First-principles data

α-Al2O3 (R-3c)
functional: r²SCAN
bulk modulus B_0: 256 GPa
experimental value: bulk modulus 255 GPa

Ba-Al compound BaAl4 (I4/mmm, no. 139)
functional: r²SCAN
remark: metallic, and in good metals electrons carry most of the heat
electronic thermal conductivity κ_e at room temperature estimated using the Wiedemann-Franz law: 30 W/m·K
Pugh ratio (K/G): 1.46
longitudinal sound velocity v_L: 5.49 km s⁻¹
transverse elastic wave velocity v_t: 3.28 km s⁻¹
average elastic wave velocity v_m: 3.63 km s⁻¹
Debye temperature θ_D: 377 K
lower limit of lattice thermal conductivity: 0.81 W/m·K

21H-silicon carbide, (0001) biaxial strain, ε = -1.5%
functional: PET-OMAD-S (machine-learned potential)
E_strain: 8.522 meV per atom
direction-averaged in-plane stress σ_ip (positive for tension): -9.014 GPa

trigonal La2O3(0001)/wurtzite-stannite Cu2MgSiSe4(010) heterojunction
functional: r2SCAN+rVV10 with HSE06 band edges
valence band discontinuity ΔE_v (positive if higher in La2O3): -2.00 eV
conduction band discontinuity ΔE_c (positive if higher in La2O3): 1.16 eV